Computed values

* Al2 Ce1 Ge2 [P-3m1]: DFT (r2SCAN) main component V_zz of the EFG tensor at Al -0.41 ×10²¹ V/m², asymmetry parameter η of the Al EFG tensor 0.10, Al quadrupolar coupling constant C_Q (absolute value) 1.47 MHz, highest Al NQR frequency 0.440 MHz, main component V_zz of the EFG tensor at Ge -2.34 ×10²¹ V/m², asymmetry parameter η of the Ge EFG tensor 0.15
* Al4 As1 P3 [P-4m2]: revTPSS calculated E_gap 1.4 eV
* Cu2Al2Te3S [C2], at 600 K: r²SCAN+rVV10 lattice component of thermal conductivity (κ_l) 3.4 W/m-K, isotopically pure lattice thermal conductivity 3.4 W/m-K, lattice contribution to the thermal conductivity with 100 nm grains 1.9 W/m-K, phonon thermal diffusivity D_ph 2.1 mm²/s, ρc_v 1.65 MJ/(m³ K), heat-capacity-weighted anharmonic linewidth (% of frequency) 4.8
* Co1 Li1 Pb8 Pd8 Zr8 [P-42m]: DFT (r2SCAN) formation enthalpy -0.5 eV/atom
* rutile IrO2 (101)/hexagonal MgTe (10-10) interface: r²SCAN+rVV10 (remark: this method failed a lab check: work of separation) W_sep 1.49 J/m^2
* Cl6 La1 Pu1 [P-6]: r²SCAN+U nearest-neighbour Pu–Cl distance 2.92 Å, nearest-neighbour La–Cl distance 2.95 Å
* Ge1 Rb1 S4 Y1 [P2_1/m]: r²SCAN+rVV10 shifted to the HSE06 gap threshold energy for direct absorption of 1 per micrometer 3.68 eV, calculated absorption onset relative to the band gap 0.54 eV, threshold energy for direct absorption of 10 per micrometer 4.24 eV, linear absorption coefficient (direct transitions, 589 nm) 0.00 per μm, ideal PCE at 0.5 μm absorber thickness (direct transitions only) 0.8 %
* F7 Mn1 Rb1 Zr1 [Cmcm]: r²SCAN+U mean atomic volume 15 A^3/atom [lab value: F7 Mn1 Rb1 Zr1 (P21/m): volume = 15.07 Å³/atom (293 K, diffraction)]
* Al1 Mg2 N4 Ta1 [Pmn2_1], at 300 kelvin: DFT (r2SCAN) Λ_median of heat-carrying phonons 380 nm, median heat-carrier speed 3.6 km/s, median relaxation time of heat-carrying phonons 85 ps
* Er5NiPb3 [P63/mcm]: DFT (r2SCAN) elastic constant C11 133 GPa, elastic constant C12 50.0 GPa, elastic constant C13 38.5 GPa, elastic constant C33 90.6 GPa, elastic constant C44 36.6 GPa
* Cr1 Mg2 N4 Zn1 [I-42m]: DFT (r2SCAN) elastic constant C11 212 GPa, elastic constant C12 112 GPa, elastic constant C13 116 GPa, elastic constant C33 209 GPa, elastic constant C44 80.5 GPa, elastic constant C66 89.9 GPa
* AlGa3Sb2As2 [P3m1], at 4 GPa: DFT (r2SCAN) mean atomic volume 24 A^3/atom
* Ag2CuGaS4 [I-4]: DFT (r2SCAN) incompressibility 73 GPa
* As1 F48 Pb7 Rb24 [P1]: DFT (r2SCAN) (remark: the magnetic order is undecided) net spin moment 0.0 μ_B/atom
* Cr2 Dy1 Nd1 O8 [F222]: r²SCAN+U electron effective mass 4.20 m₀
* Ta3WMn4 [Pmmm]: DFT (r2SCAN) elastic constant C44 179 GPa, elastic constant C55 109 GPa, elastic constant C66 107 GPa
* Ca2 Ga1 Ir2 Sn3 [Cm]: DFT (r2SCAN) average partial charge on calcium by Bader partitioning 1.39 e, average partial charge on iridium by Bader partitioning -1.60 e, average partial charge on gallium by Bader partitioning 0.15 e, average partial charge on tin by Bader partitioning 0.09 e
* Ag2 O4 Si1 Zn1(010) [Pc]: r²SCAN+rVV10 VBM depth below vacuum 5.7 eV
* Al1 Ir1 Y1 [Pnma], neutral yttrium-site vacancy, in the yttrium-rich limit: DFT (r2SCAN) formation energy of the unrelaxed defect 4.02 eV, total moment difference (final − initial) 0.0 Bohr magnetons
* Bi1 O2 Rb1 [C2/c]: DFT (r2SCAN) conduction band edge slope dE_c/dT at 300 K with fixed lattice parameters -0.34 meV/K, zero-point renormalization of the conduction band minimum at fixed lattice parameters -140 meV, electron–phonon renormalisation of the conduction band minimum at 300 K with fixed lattice parameters -202 meV
* C9H8MnO8 [P-1]: r²SCAN+rVV10 density of states effective mass for electrons 11 m₀, CB effective density of states at 300 K 9.6e+20 cm^-3, energy of the next same-spin conduction band above the lowest conduction band 0.00 eV, hole effective mass m_p* 11 m₀, m*_DOS,h 11 m₀, effective density of states at the valence band edge at 300 K 9.1e+20 cm^-3
* B1 C1 Fe6 [Pmc2_1]: DFT (r2SCAN) formation enthalpy 0.0 eV/atom
* K2NiF4-type Ca2SiO4: TASK calculated E_gap 6.0 eV
* La1 Na3 Nd2 S6 [C2/m]: r²SCAN+rVV10 La 5d PDOS per atom integrated over occupied states 1.8, La 4f PDOS per atom integrated over occupied states 0.2, centre of gravity of the occupied La 4f states with respect to the top of the valence band -0.79 eV, Nd 5d PDOS per atom integrated over occupied states 1.8, S 3p PDOS per atom integrated over occupied states 4.9, centre of gravity of the occupied S 3p states with respect to the top of the valence band -1.26 eV
* Pd2 Te4 Zr1 [Cmcm]: DFT (r2SCAN) Pd 4d PDOS per atom integrated over occupied states 9.3, occupied Pd 4d band centre relative to E_F -3.06 eV, Zr 4d PDOS per atom integrated over occupied states 2.9, occupied Zr 4d band centre relative to E_F -2.62 eV, Te 5s PDOS per atom integrated over occupied states 1.8, occupied Te 5s band centre relative to E_F -11.62 eV
* SrPdGe2 [R-3m]: DFT (r2SCAN) electronic density of states at the Fermi level N(E_F) 0.27 per eV per atom
* Ba1 O8 Sr3 Zn4 [Pm]: rigid-ion Morse (force field) mean atomic volume 14 A^3/atom
* Si1 Sn1 [P6_3mc], (0001) biaxial strain, ε = +1%: hybrid DFT (HSE06) (remark: without LO-TO splitting) highest-frequency Γ mode without LO–TO splitting 356 cm-1
* Gd1 O3 Sc1 [R-3]: r²SCAN and HSE06 ω_LO,max 673 cm-1
* Cu1 Sb1 Sn2 Te4 [R3m]: DFT (r2SCAN) shear modulus 24 GPa, E 62 GPa
* As1 O1 Y1 Zn1 [R-3m]: DFT (LDA) calculated E_gap 0.7 eV [lab value: As1 O1 Y1 Zn1 (P4/nmm): band gap = 1.9 eV (optical)]
* Mo1 N4 Sr2 Zn1 [Pmmn]: DFT (r2SCAN) (remark: elastically unstable) elastic constant C44 -33.6 GPa, elastic constant C55 41.4 GPa, elastic constant C66 53.1 GPa